Calculated properties

Calculations on Ni6RhZn [Fmmm, No. 69] with DFT (r2SCAN) yield an absorption of a small sphere in water (400 to 700 nm) of 14 μm²/μm³ and an absorption of a small sphere in water (700 to 1350 nm) of 3.2 μm²/μm³.
Calculations on AgAs2CuK4 [C2/m, No. 12] with r²SCAN+rVV10 yield a nearest neighbours (Cu–As) of 2.33 Å, a nearest neighbours (Ag–As) of 2.53 Å and a nearest neighbours (K–As) of 3.37 Å.
With r²SCAN+SOC, we obtain for C6H15AgF6N3P [P-1, No. 2] a valence spin splitting of 0.00 meV, a valence spin splitting coefficient α of 0.00 eV Å, a conduction spin splitting of 0.00 meV and a conduction spin splitting coefficient α of 0.00 eV Å.
In experiments on GeLi2O3 (Cmc21), the static permittivity is 6.36 (powder, Hakki-Coleman microwave resonator). With r²SCAN+D4, we obtain for GeLi2O3 [Cmc21, No. 36] a static permittivity of 6.3.
Calculations on InMoO6 [P2, No. 3] with r²SCAN+rVV10 yield a largest atomic moment of 0.58 μB, a magnetisation of 0.00 T and a lead of parallel spins over the best other order of -9 meV per magnetic atom.
With DFT (r2SCAN), we obtain for Ag4Au4Pd [I4/mmm, No. 139] a permittivity at 633 nm (ε1) of -11 and a permittivity at 633 nm (ε2) of 8.1.
With DFT (r2SCAN), we obtain for Cu3Y2 [Cmcm, No. 63] an absorption of a small sphere in water (400 to 700 nm) of 30 μm²/μm³ and an absorption of a small sphere in water (700 to 1350 nm) of 3.5 μm²/μm³.
Calculations on Fe6LuSn6 [P6/mmm, No. 191] with DFT (r2SCAN) yield a states at the Fermi level per eV per atom of its element (Lu 5d) of 0.70, a states at the Fermi level per eV per atom of its element (Lu 4f) of 0.002, a states at the Fermi level per eV per atom of its element (Fe 3d) of 0.54, a states at the Fermi level per eV per atom of its element (Sn 5s) of 0.037 and a states at the Fermi level per eV per atom of its element (Sn 5p) of 0.16.
Calculations on Ta3WMo [C2/m] with DFT (r2SCAN) yield an elastic constant (C44) of 81.3 GPa, an elastic constant (C55) of 94.9 GPa, an elastic constant (C66) of 84.2 GPa, an elastic constant (C15) of -1.2 GPa, an elastic constant (C25) of -13.7 GPa and an elastic constant (C35) of 13.1 GPa.
With DFT (r2SCAN), we obtain for Fe3Rh4Sc [P4/mmm, No. 123] a states at the Fermi level per eV per atom of its element (Sc 3d) of 0.30, a states at the Fermi level per eV per atom of its element (Fe 3d) of 1.13 and a states at the Fermi level per eV per atom of its element (Rh 4d) of 0.28.
Calculations on SeTe2 [P63mc, No. 186] (+2% uniaxial strain along [1-100]) with rVV10 yield a lowest optical phonon at the zone centre (negative if imaginary) of 22.44 cm⁻¹.
Calculations on Ag5Ni2F12 [C2/m] with r²SCAN+U yield a shear modulus of 13.4 GPa, a Young's modulus of 37.2 GPa, a Poisson ratio of 0.38, a density of 5.59 g/cm³, a hydrostatic bulk modulus of 50.0 GPa and a universal anisotropy index of 1.8.